Calculated properties

crystal	space group	theory	incompressibility [GPa]	experimental value
VWTe4	Cm	r2SCAN+rVV10	46	-
GaCrSe3	Cmc21	r2SCAN+rVV10	41	-
Zr2NbAu	P4/mmm, #123	DFT-HSE06	130	-
Zr2CSb	P63/mmc	DFT-r2SCAN	143	-
PbCdUO6	Cmmm, #65	DFT-r2SCAN	132	-
C5H10N2O6	P2_1, #4	r2SCAN+rVV10	16	-
CaSeO4	I4_1/a, #88	PET-OMAD-S (machine-learned potential)	83	-
BaSiP2	C2/c, #15	r2SCAN+rVV10	60	-
HfTaNbC3	P-3m1	PET-OMat-S (machine-learned potential)	275	-
chernovite-(Y) (YAsO4)	-	DFT-PBEsol	137	bulk modulus = 142 GPa (zircon, powder, 300 K, high-pressure XRD)
Ti2Sn3	Cmce, #64	DFT-r2SCAN	95	-
Pb2Hg4O(NO3)6	Fd-3m, #227	DFT-r2SCAN	41	-
Ag3Au4Ga	I4/mmm, #139	DFT-r2SCAN	123	-
TiTa5C4	C2/m, #12	DFT-r2SCAN	264	-
Ba5P2O2	Ima2	r2SCAN+rVV10	45	-
V3SnN	Pm-3m, #221	DFT (LDA)	230	-